Computed values

Compound, Symmetry, Case, experiment, Method, Remark, Result
Hf2CoNi, No. 38, -, -, r²SCAN, -, bulk elastic modulus 157 GPa
K6OSeS, No. 164, "superlattice, 2/2 stacking", -, MACE-MPA-0 (machine-learned potential), -, heat of formation -1.0 eV atom⁻¹
Sr3B6O11F2, No. 4, F interstitial, -, r²SCAN with HSE06 band edges, -, "0–0 transition energy for electron capture starting from charge state 0 6.21 eV; dFC (electron capture, initial charge state 0) 2.73 eV; emission peak energy for radiative electron capture in charge state 0 3.48 eV; FWHM at 300 K of the luminescence from electron capture by a centre of charge 0 1.12 eV"
LiRa2AtO6, No. 225, -, -, r²SCAN with spin–orbit coupling, -, r2SCAN Eg w/ SOC 1.33 eV
CsCuCl2, No. 129, -, -, MACE-MPA-0 (machine-learned potential), -, heat of formation -1.3 eV atom⁻¹
Ga4SiC4, No. 186, under biaxial strain of +1.5% in the (0001) plane, -, r²SCAN, -, average volume per atom 12 Å³ per atom
TiO2-II, No. 60, -, TiO2 (P42/mnm): volume = 10.41 Å³/atom (diffraction), r²SCAN, -, average volume per atom 10 Å³ per atom
C3H8ClNO2, P212121, -, -, HSE, -, theoretical bandgap 6.4 eV
antifluorite Na2Te, -, hole transport, -, HSE06 with spin–orbit coupling, -, "Seebeck coefficient (1e+18 cm⁻³ doping, 300 K) 618 μV/K; Seebeck coefficient (1e+19 cm⁻³ doping, 300 K) 420 μV/K; Seebeck coefficient (1e+20 cm⁻³ doping, 300 K) 230 μV/K; Seebeck coefficient (1e+21 cm⁻³ doping, 300 K) 85 μV/K"
Y2RuNi3Si4, P-4m2, -, -, r²SCAN, -, lattice parameter a 3.950 Å; lattice constant c 9.632 Å
Sc3RhS6, No. 148, -, -, r²SCAN shifted to the HSE06 gap, -, theoretical onset energy in excess of the band gap Eg 0.25 eV; direct-transition absorption onset at α = 10 × 10⁴ cm⁻¹ 1.74 eV; direct optical absorption coefficient α at λ = 589 nm 41 per μm; theoretical maximum power conversion efficiency of a 0.5 μm thick solar cell from direct absorption 23.8 %
CaSnS2, P21/m, at 300 K, -, r²SCAN+rVV10, -, 50% thermal conductivity accumulation frequency 84 cm^-1; 90% thermal conductivity accumulation frequency 213 cm^-1
inverse spinel Mg2SnO4, No. 74, -, -, r²SCAN, -, ΔE(VB1–VB2) 0.00 eV
LaP5, No. 11, -, -, r²SCAN, -, energy above the ground-state hull 0.0 meV/atom; energy of cohesion 4.17 eV atom⁻¹; density 3.71 g/cc
cubic ErSb (100) on top of orthorhombic BaTiO3 (100), -, -, -, r²SCAN+rVV10 with HSE06 band edges, this method failed a lab check: a barrier's change between two metals on one substrate; 4f levels left out, electron Schottky barrier 0.17 eV; hole Schottky barrier 3.35 eV
Er3InO, No. 221, -, -, MACE-MPA-0 (machine-learned potential), -, average volume per atom 22 Å³ per atom
(010)-oriented SbAlTe3 surface, No. 11, d_slab = 6.1 Å, -, r²SCAN, -, average distance from each atom to its closest neighbor 2.653 Å; separation of the film's two opposite outermost atomic planes 5.543 Å; minimum distance between any two atoms 2.520 Å
FeTi4Te8, No. 12, -, -, r²SCAN+rVV10, -, second-order elastic constant C46 -8.5 GPa
SrYAgSn, F-43m, -, -, r²SCAN, -, small-sphere absorption in water over the 400–700 nm range 16 μm²/μm³; small-sphere absorption in water over the 700–1350 nm range 6.4 μm²/μm³
Hf2MoAg, P4/mmm, -, -, r²SCAN, -, Im ε_inter at ħω = 3 eV 17; Im ε_inter at ħω = 5 eV 11
Ti5Cu, No. 189, -, -, r²SCAN, -, average QTAIM charge of Ti 0.29 e; average QTAIM charge of Cu -1.44 e
MgSc2HfO6, R3, -, -, r²SCAN, -, lowest q = 0 optical phonon frequency ν_opt (minus sign if imaginary) 176.0 cm^-1
YCuP, No. 187, -, -, GGA-PBEsol, -, lattice parameter a 3.894 Å; lattice constant c 3.892 Å; density 5.960 g/cc; average distance from each atom to its closest neighbor 2.490 Å
anti-K2NiF4-type Ca4Bi2O, -, "Bi interstitial, under the most favorable growth conditions for the defect", -, r²SCAN+rVV10 with HSE06 band edges, -, ΔEf(q = -1) with the Fermi energy at the VBM 3.46 eV
LiEuGaF6, P-31c, -, -, r²SCAN, -, electron DOS mass mde 0.34 m0; Nc at 300 K 5.1e+18 cm^-3; energy separation to the next conduction band of the same spin 1.23 eV; opposite-spin CB edge relative to the overall CB minimum 0.22 eV; ΔE to next VB (same spin) 0.00 eV
BaSrPt2Ga4, No. 38, -, -, r²SCAN, -, DOS(EF) 0.46 per eV per atom
Hf3Pd3Sb4, No. 220, -, -, r²SCAN, -, ΔE(VB1–VB2) 0.00 eV
InGa2BAs2P2, No. 8, -, -, PET-OMat-S (machine-learned potential), -, bulk elastic modulus 71 GPa
ZnAl3GeN5, No. 4, -, -, r²SCAN, -, shear modulus G 120 GPa; Young modulus 300 GPa
pyrite-type MgSe2, Pa-3, -, -, ensemble Monte Carlo (on r²SCAN's valleys corrected by HSE06), -, percentage fall in electron velocity from its maximum on doubling the field 8 %; peak drift velocity vp of electrons 0.48 10⁷ cm/s; field E at which electron vd reaches 90% of v_max 380 kV/cm; Monte Carlo electron mobility along the field 25 cm²/(V s); mean electron energy ⟨E⟩ (F = 100 kV/cm) 0.0472 eV; average electron velocity over the first 50 nm at 100 kV/cm 0.20 10⁷ cm/s
TiRuO3, R3c, -, -, HSE, -, theoretical bandgap 1.4 eV
γ-orthorhombic B, -, substitutional Li atom, -, "r²SCAN, against HSE06's band edges", -, donor ionization energy ΔED from the conduction band edge 0.49 eV; acceptor level position above Ev 1.98 eV; depth of the deepest CTL from the closest band edge 0.51 eV